Task: estimate the r2SCAN result for ScNbO3 (Pca2_1).
Answer: V/N 11.4 Å³/atom

Q: What does MS-B86bl give for ZrSc2Al9 (P-3m1)?
A: The V/N is 17.4 Å³/atom.

Q: What does r2SCAN give for Rb4Cd2PbSn (Amm2)?
A: The V/N is 42.5 Å³/atom.

Task: estimate the r2SCAN result for lanthanum monosilicide (Cmcm).
Answer: V/N 25.8 Å³/atom
In the lab, LaSi (Pnma) shows a volume of 25.16 Å³/atom (diffraction).

Q: What does BEEF-vdW give for HfZrNb4Al8 (P4/mmm)?
A: The V/N is 17.6 Å³/atom.

Q: What does r2SCAN+rVV10 give for LiGeTe2 (P-1)?
A: The V/N is 28.3 Å³/atom.

Q: What does r2SCAN+rVV10 give for Sr8PN2 (C2/m)?
A: The V/N is 42.3 Å³/atom.

Task: estimate the PET-MAD-S 1.6 (machine-learned potential) result for NbRh7 (Fm-3m).
Answer: V/N 14.1 Å³/atom

Task: estimate the PET-OMat-S (machine-learned potential) result for Nb4Mo3Ru (Pmmm) (+1% biaxial strain in the (001) plane).
Answer: V/N 16.9 Å³/atom

Task: estimate the BLYP result for CdPbS2 (P4/mmm).
Answer: V/N 25.6 Å³/atom

Q: What does r2SCAN give for AgCdGaTe3 (P1)?
A: The V/N is 32.3 Å³/atom.

Task: estimate the r2SCAN+U result for BeNiAl4O8 (R-3m).
Answer: V/N 8.9 Å³/atom

Task: estimate the r2SCAN+rVV10 result for Cu2CSe3 (P1).
Answer: V/N 19.0 Å³/atom

Q: What does r2SCAN give for CuZn (Pnma)?
A: The V/N is 12.4 Å³/atom.
Experimentally, CuZn (Pm-3m) has a volume of 12.77 Å³/atom (diffraction).

Task: estimate the r2SCAN result for Ba6Au3In (Amm2).
Answer: V/N 38.9 Å³/atom

Task: estimate the r2SCAN result for BaLaAl (Imm2).
Answer: V/N 40.1 Å³/atom

Q: What does PET-OMat-S (machine-learned potential) give for Mn2CrCo6Ge3 (C2/m)?
A: The V/N is 11.9 Å³/atom.

Task: estimate the r2SCAN+U+rVV10 result for NiPd(NH3)4(C2O4)2·4H2O (I222).
Answer: V/N 8.9 Å³/atom

Task: estimate the HSE12s result for Fe2CoPt3 (P2/m).
Answer: V/N 14.7 Å³/atom

Q: What does r2SCAN+U give for Na2MnSiO4 (Pc)?
A: The V/N is 13.1 Å³/atom.

Task: estimate the rVV10 result for palladium diselenide (Fd-3m).
Answer: V/N 23.9 Å³/atom
In experiments on PdSe2 (Pbca), the volume is 21.20 Å³/atom (diffraction).

Task: estimate the r2SCAN result for KW2SbO8 (P-1).
Answer: V/N 15.4 Å³/atom

Q: What does r2SCAN+rVV10 give for RbK2AlP2 (Ibam)?
A: The V/N is 29.7 Å³/atom.

Q: What does PBEsol give for RuCoAl (Cmcm)?
A: The V/N is 12.5 Å³/atom.